Experimental results

- K2MnSe2O6 (R-3m, hexagonal axes, 33 atoms per cell, diffraction): volume of the unit cell (lab-measured) 509.7 Å³
- La2Co2Se2O3 (I4/mmm, 18 atoms per cell, 300 K, diffraction): volume of the unit cell (lab-measured) 303.2 Å³